Computed values

Compound  Symmetry  Theory  Result  experiment
SrGa2SnO6  R-3  hybrid DFT (HSE06)  calculated least direct gap 5.08 eV; density 5.29 g/cm³; energy above competing phases 38 meV/atom  -
HfNCl  Pmmn  hybrid DFT (HSE06)  calculated least direct gap 3.28 eV  HfNCl (R-3m): smallest direct gap 4.0 eV (powder, optical spectroscopy)
Li4Be2P2S  I4/mmm  hybrid DFT (HSE06)  calculated least direct gap 2.49 eV  -
SnVO3  P4mm  r2SCAN+rVV10  calculated least direct gap 1.54 eV  -
lithium gallate  Pmc21  hybrid DFT (HSE06)  calculated least direct gap 4.94 eV; density 4.23 g/cm³; energy above competing phases 8 meV/atom  LiGaO2 (orthorhombic, Pna21): band gap 5.6 eV; LiGaO2 (orthorhombic, class 2mm, Pna21): density 4.19 g/cm³
KTl2AlF6  Fm-3m  hybrid DFT (HSE06)  calculated least direct gap 5.86 eV  -
RbBe2F5  P321  hybrid DFT (HSE06)  calculated least direct gap 9.40 eV  -
Rb2CdSnO4  I-4  DFT (r2SCAN)  calculated least direct gap 2.23 eV  -